Simulation summary

* Ag2OF2 [C2/m]: DFT (r2SCAN) energy above hull (E_hull) 63 meV/atom, atomization energy per atom 2.94 eV/atom, density 5.77 g/cm3
* HfNbSi2O7 [C2]: DFT (r2SCAN) density of electronic states g(E) within roughly 0.4 eV on either side of the Fermi level 0.269 states/eV per atom
* TiSn2 intermetallic [Fddd]: HSEsol average volume per atom 22 Å^3/atom
* Sr2RhAl3 intermetallic [P6_3/mmc]: DFT (r2SCAN) ε_1 at 633 nm 1.2, imaginary part of the dielectric function at 633 nm 17
* cesium dysprosium zinc telluride (CsDyZnTe3) [Cmcm]: r²SCAN+D3 average volume per atom 36 Å^3/atom; vs experiment: volume = 35.46 Å³/atom (153 K, diffraction)
* Sr2AgGa intermetallic [P4/mmm]: DFT (r2SCAN) main component V_zz of the EFG tensor at Ga -2.42 ×10²¹ V/m², (V_xx − V_yy)/V_zz at the Ga site 0.00, unsigned quadrupole coupling constant (QCC) of Ga 10.0 MHz, max. NQR freq. (Ga) 5.00 MHz
* GaAl3O6 [R-3], N on O's site, site 18f at 0.01 0.71 0.37: r²SCAN with HSE06 band edges (remark: further charges may be stable) unpaired-spin count for q = +3 0.00, unpaired-spin count for q = +2 1, unpaired-spin count for q = 0 1, unpaired-spin count for q = -1 0.00
* magnesium manganese oxide (MgMn2O8) [P-3m1]: optB86b-vdW+U minimum optical phonon frequency ω_min at the Γ point (imaginary modes negative) -47.17 cm^-1
* triclinic CaSi2O5, nitrogen dopant on an oxygen site, site 2i at 0.48 0.28 0.12: hybrid DFT (HSE06) trap level E_t − E_v (0/−) 1.91 eV, trap depth E_c − E_t (0/−) 5.03 eV
* barium strontium copper oxide (Ba2SrCu3O6) [C2/m], +2.4% biaxial strain in the (100) plane: PET-OMAD-S (machine-learned potential) E(ε) − E(0) 10.93 meV/atom, average of the two in-plane principal stresses (tension taken as positive) 4.959 GPa
* NaBaHgBi intermetallic [F-43m], (110) surface, 14.1 Å film: r²SCAN+SOC (remark: doubtful: it includes the strain energy of another functional's geometry) surface energy σ 0.4 J/m2
* lanthanum yttrium gallium nitride (La2YGaN) [P4/mmm], neutral lanthanum vacancy, 30-atom cell: LAK density of electronic states g(E) within roughly 0.4 eV on either side of the Fermi level 0.489 states/eV per atom
* Ti4RhCu intermetallic [P4/mmm]: PET-OMat-S (machine-learned potential) minimum optical phonon frequency ω_min at the Γ point (imaginary modes negative) 105.2 cm^-1
* SmRe2 [P63/mmc]: DFT (r2SCAN) width of the hyperbolic frequency range 0.00 eV, average imaginary part of the interband relative permittivity (800–2500 nm) 65
* C30H26CuN4O4 [P-1]: r²SCAN+rVV10 net magnetic moment μ 0.0 Bohr magnetons per atom
* lanthanum plutonium oxide (LaPu2O6) [Cm]: r²SCAN+U NN Pu–O separation 2.11 Å, NN La–O separation 2.41 Å
* RbSmSe2 (10-11) (R-3m)/GaAs (110) (F-43m): r²SCAN+rVV10 work of separation W_sep 0.192 J/m2, closest atomic contact across the interface 3.34 Å, interface dipole -0.730 eV
* SrCa2Sn [Cmcm]: DFT (r2SCAN) NN Ca–Sn separation 3.26 Å, NN Sr–Sn separation 3.61 Å
* wurtzstannite Cu2HgGeS4: hybrid DFT (HSE06) calculated minimum direct energy gap 1.19 eV; vs experiment: band gap = 1.6 eV (high-temperature orthorhombic)
* Zr3CBi [Cmcm]: Meep, on r²SCAN image contrast of the mask's dense lines 93.8 %, best focus (BF) difference between two pitches on the photomask 6.6 nm
* Fe3GaSn2 intermetallic [P6/mmm]: DFT (r2SCAN) average volume per atom 17 Å^3/atom
* CrIr2 intermetallic [Cm]: DFT (r2SCAN) heat of formation -0.1 eV/atom
* barium gold tin germanide (Ba2Au4Sn3Ge) [P-4m2]: DFT (r2SCAN) width of the hyperbolic frequency range 0.00 eV, average imaginary part of the interband relative permittivity (800–2500 nm) 30
* Y3MgRhPt2Zn2 [Amm2]: DFT (r2SCAN) (remark: metallic, and in good metals electrons carry most of the heat) B/G 2.91, longitudinal wave speed c_L 4.17 km s⁻¹, transverse sound velocity 2.02 km s⁻¹, average speed of sound 2.27 km s⁻¹, Debye temperature 250 K, theoretical minimum κ_L 0.62 W m-1 K-1
* yttrium niobium nitride (YNbN2) [P6_3/mmc], (11-20) surface, 7.9 Å film: DFT (LDA) (remark: doubtful: it includes the strain energy of another functional's geometry) surface energy σ 3.0 J/m2
* cesium cadmium gold sulfide (CsCdAuS2) [Cmme], on the r2SCAN+rVV10 structure: CAM-B3LYP calculated minimum direct energy gap 6.03 eV
* MnCo2 intermetallic [Cmcm], (001) surface, outermost layer MnCo2, subsurface MnCo2: DFT (r2SCAN) outward relaxation of surface Mn atoms relative to the slab center 0.07 Å
* nickel niobium selenide (NiNb3Se6) [P6_322]: DFT (r2SCAN) average volume per atom 20 Å^3/atom
* YZn2Ga2 [Fmmm]: DFT (r2SCAN) density of electronic states g(E) within roughly 0.4 eV on either side of the Fermi level 0.242 states/eV per atom
* CsHgSiTe3 [C2/m]: r²SCAN+rVV10 average volume per atom 37 Å^3/atom
* aluminum vanadium oxide (AlVO3) [P1]: r²SCAN+U shifted to the HSE06 gap n (λ = 589 nm, E at 31° to b) 1.91, refractive index for 589 nm light polarised at an angle of 8° to the a-axis 2.04, refractive index n for 589 nm light polarised at 27° to the c axis 2.11
* amorphous Si2N2O, Ta on Si's site: hybrid DFT (HSE06) (remark: this method missed its lab check in oxides; a learned potential made the glass) standard deviation of the site distribution of vertical levels for the +1 to 0 transition, referenced to the valence band top 0.57 eV, standard deviation of the site distribution of vertical levels for the 0 to +1 transition, referenced to the valence band top 0.40 eV, standard deviation of the site distribution of vertical levels for the 0 to -1 transition, referenced to the valence band top 0.44 eV, standard deviation of the site distribution of vertical levels for the -1 to 0 transition, referenced to the valence band top 0.80 eV